When orthorhombic MnNpO4 (manganese neptunium oxide) (Cmmm) is calculated with r2SCAN+U, the cell volume per atom is 12.8 Å3/atom.
We ran r2SCAN on beta-pyrochlore CsW2O6 and found that its cell volume per atom is 15.3 Å3/atom.
When monoclinic IrAsP (P2_1/c) is calculated with r2SCAN, the cell volume per atom is 16.5 Å3/atom.
We ran PBEsol on La4GeAsSe2 (P2/m) and found that its cell volume per atom is 28.3 Å3/atom.
We ran PET-MAD-S 1.6 (machine-learned potential) on orthorhombic PdPtB (palladium platinum boride) (Fdd2) and found that its cell volume per atom is 13.0 Å3/atom.
When tetragonal PdSi (palladium silicide) (P4/nmm) is calculated with r2SCAN, the cell volume per atom is 14.2 Å3/atom. In the lab, PdSi (Pnma) shows a volume of 14.51 Å³/atom (diffraction).
When rhombohedral CmH2Br (R-3m) is calculated with r2SCAN+rVV10, the cell volume per atom is 16.5 Å3/atom.
When tetragonal intermetallic Pt5Sn2 (P4/mmm) (uniaxially strained by +2% along [110]) is calculated with PET-OMat-S (machine-learned potential), the cell volume per atom is 18.2 Å3/atom.